Simulation summary

Be₄Te₅Zn (space group #82) by HSE06 hybrid DFT → calculated electronic band gap 2.77 eV
monoclinic hafnium oxide, biaxial ε_∥ = -1%, (010) plane by HSE06 hybrid DFT → calculated electronic band gap 5.70 eV [experiment: unstrained HfO2 (P21/c): band gap 5.9 eV]
baddeleyite-type TiO2 (space group P21/c) by r²SCANh → calculated electronic band gap 3.58 eV [experiment: TiO2 (anatase, I41/amd): band gap 3.2 eV]
Ba3CeRe2N8 (space group P-3m1) by HSE06 hybrid DFT → calculated electronic band gap 2.33 eV
Br₂Cl₄Rb₂Th (space group #139) by HSE06 hybrid DFT → calculated electronic band gap 5.77 eV
Ta2Co2Al (space group P4/mbm) by PBEsol+DMFT → calculated electronic band gap 0.00 eV
La₂S₅Y (space group #11), spin-restricted by r²SCAN+rVV10 → calculated electronic band gap 0.93 eV
metanatrolite (Na2Al2Si3O10) (space group C2) by HSE06 hybrid DFT → calculated electronic band gap 6.43 eV